Simulation summary

Formula & Space group & Case & Method & Remark & Result & observed \\
\hline
Y-Mg compound Y2Mg3 & P4/mmm & - & DFT-r2SCAN & - & mean atoms-in-molecules (AIM) basin volume for Y 23.9 Å3; mean atoms-in-molecules (AIM) basin volume for Mg 28.6 Å3 & - \\
Cs2GeI2Br2 & I4/mmm & - & r2SCAN+rVV10 & - & V_zz(Br) 30.1 ×10²¹ V/m²; η of the EFG at Br 0.11; size of the Br NMR quadrupolar coupling C_Q 225 MHz; maximum bromine nuclear quadrupole resonance (NQR) frequency 113 MHz & - \\
Sc-Cu compound ScCu & Pnma & - & DFT-r2SCAN & - & 400–700 nm absorption cross section per volume of a sphere in water in the small-particle limit 22 μm²/μm³; 700–1350 nm absorption cross section per volume of a sphere in water in the small-particle limit 7.0 μm²/μm³ & - \\
Ta-Ga-Al compound Ta2GaAl & Cmcm & - & DFT-r2SCAN & - & imaginary part of the interband dielectric function at 0.5 eV 56; imaginary part of the interband dielectric function at 0.75 eV 42; imaginary part of the interband dielectric function at 1 eV 39; imaginary part of the interband dielectric function at 1.25 eV 34; imaginary part of the interband dielectric function at 1.5 eV 28; imaginary part of the interband dielectric function at 2 eV 24 & - \\
Zr6SiAs2 & P-62m & - & DFT-r2SCAN & - & imaginary part of the interband dielectric function at 3 eV 8.8; imaginary part of the interband dielectric function at 5 eV 8.7 & - \\
Ca2Zn15In2 & R-3m & - & DFT-r2SCAN & - & ΔE_f -0.2 eV atom⁻¹ & - \\
palladium antimonide (PdSb3) & Im-3 & - & r2SCAN+rVV10 & - & imaginary part of the interband dielectric function at 0.5 eV 66; imaginary part of the interband dielectric function at 0.75 eV 27; imaginary part of the interband dielectric function at 1 eV 21; imaginary part of the interband dielectric function at 1.25 eV 28; imaginary part of the interband dielectric function at 1.5 eV 28; imaginary part of the interband dielectric function at 2 eV 27 & - \\
calciborite (CaB2O4) & Pccn & - & r2SCAN shifted to the HSE06 gap & - & long-wavelength refractive index 1.64; high-frequency relative permittivity 2.69; 589 nm refractive index 1.65; long-wavelength birefringence 0.056; birefringence Δn at 589 nm 0.058; Abbe number (ν_d) 80 & - \\
ScTiSnN & P63mc & - & DFT-r2SCAN & - & size of the Ti NMR quadrupolar coupling C_Q 5.90 MHz; maximum titanium nuclear quadrupole resonance (NQR) frequency 1.26 MHz; V_zz(Sn) -29.7 ×10²¹ V/m²; η of the EFG at Sn 0.00; V_zz(N) -0.25 ×10²¹ V/m²; η of the EFG at N 0.00 & - \\
La-Rh-Ga compound LaRh3Ga2 & P6/mmm & - & DFT-HSE06 & - & V/N 17 A^3/atom & - \\
lithium silver titanium sulfide (Li2Ag2TiS4) & I-42m & - & DFT-r2SCAN & - & hole effective mass in the ab plane 0.62 mₑ & - \\
CoNi3Pd2 & P3m1 & on the lattice of CoNi3Cu2 & DFT-HSE06 & - & calculated E_gap 0.0 eV & - \\
amorphous 20.4Al2O3·39.5HfO2·33.1SiO2·7Sc2O3 & - & - & r2SCAN+rVV10 & a learned potential made the glass; this method failed its lab check; its conductivities tend to be low & Allen–Feldman thermal conductivity κ_AF at T = 600 K 0.982 W/(m·K) & - \\
(H3O)2SnF6·2H2O & P21/c & - & r2SCAN+rVV10 & - & ΔE_f -1.6 eV atom⁻¹ & - \\
Pb2MnO4 & P-421c & - & AM05 & - & spin magnetic moment of Mn 2.31 μ_B & - \\
lithium lead neptunium bromide (LiPbNpBr6) & P-31c & - & r2SCAN+rVV10 & - & calculated minimum direct energy gap 1.86 eV; calculated E_g^SOC 1.30 eV & - \\
potassium vanadium bromide (K2VBr5) & C2 & - & r2SCAN+U+rVV10 & - & V/N 36 A^3/atom & - \\
Ca3Pt3Tl2Pb & Amm2 & - & DFT-r2SCAN & - & n(Pt 5d) per atom summed over filled states 9.3; occupied Pt 5d band center relative to the Fermi level -2.91 eV; n(Tl 6s) per atom summed over filled states 1.6; occupied Tl 6s band center relative to the Fermi level -6.74 eV; n(Tl 6p) per atom summed over filled states 2.3; occupied Tl 6p band center relative to the Fermi level -2.62 eV & - \\
CuCd2(PO4)2 & P-1 & at 600 K & DFT-r2SCAN & - & phonon thermal conductivity along the a axis 2.1 W/(m·K); lattice thermal conductivity κ_l in the b direction 2.0 W/(m·K); phonon thermal conductivity parallel to c 1.9 W/(m·K) & - \\
Pt-Cu-Al compound Pt2Cu4Al9 & R3 & lead substituting for platinum (PbPt) (site 2 of 2), sublattice concentration 1/4 & WC & doubtful: it includes the strain energy of another functional's geometry & ΔE_sub 5.4 eV & - \\
mercury phosphide (HgP2) & Pna21 & arsenic substituting for phosphorus (AsP), 4a position (0.01, 0.73, 0.15), optimal growth conditions for forming this defect & r2SCAN with HSE06 band edges & further charges may be stable & defect formation energy at mid-gap 0.18 eV & - \\
layered perovskite Na2La2Ti3O10 & - & free carriers (electrons) & r2SCAN + spin-orbit coupling & - & maximum S²σ/τ at 300 K 4.1 ×10¹⁰ W/(m K² s); maximum S²σ/τ at 600 K 8.4 ×10¹⁰ W/(m K² s); maximum S²σ/τ at 900 K 15 ×10¹⁰ W/(m K² s) & - \\
cobalt chromium telluride (Co2CrTe6) & R3 & - & DFT-r2SCAN & - & V/N 23 A^3/atom & - \\
barium strontium silver phosphide (BaSrAg2P2) & P-3m1 & - & HSE06 + spin-orbit coupling & - & σ/τ at zero doping and T = 600 K 0.011 ×10¹⁸ per Ω m s; σ/τ at zero doping and T = 900 K 0.19 ×10¹⁸ per Ω m s & - \\
EuP5O14 & P21/c & - & DFT-r2SCAN & the magnetic order is undecided & maximum local magnetic moment 5.94 μ_B; saturation magnetic polarisation J_s 0.27 T; E(lowest non-FM order) − E(FM) 0.0 meV per magnetic atom & - \\
Ti3InC2 MAX phase & - & - & DFT-r2SCAN & - & net spin moment 0.0 μ_B/atom & - \\
LiBNH5 & Pbca & - & r2SCAN+rVV10 & - & a-axis hole mass m_h,a 1.3 mₑ; effective mass of holes in the b direction 3.2 mₑ; hole effective mass along c 16 mₑ & - \\
strontium palladium phosphide (Sr2Pd3P3) & Immm & - & DFT-PBEsol & - & DOS within ~0.4 eV of E_F 0.380 states/eV per atom & - \\
calcium scandium copper germanide (CaScCu2Ge2) & P-3m1 & - & DFT-r2SCAN & - & single-crystal elastic constant C11 191 GPa; single-crystal elastic constant C12 44.0 GPa; single-crystal elastic constant C13 45.4 GPa; single-crystal elastic constant C33 96.1 GPa; single-crystal elastic constant C44 39.9 GPa; single-crystal elastic constant C14 7.5 GPa & - \\
YPb2 & P21/m & - & DFT-HSE06 & - & V/N 28 A^3/atom & YPb2 (Cmcm): volume = 27.77 Å³/atom (diffraction) \\
Mg-Ir-Ga compound MgIrGa & I4mm & - & PET-OMat-S (machine-learned potential) & - & V/N 16 A^3/atom & - \\
tin platinum sulfide (SnPtS4) & P-4m2 & - & DFT-PBEsol & - & ΔE_f -0.5 eV atom⁻¹ & - \\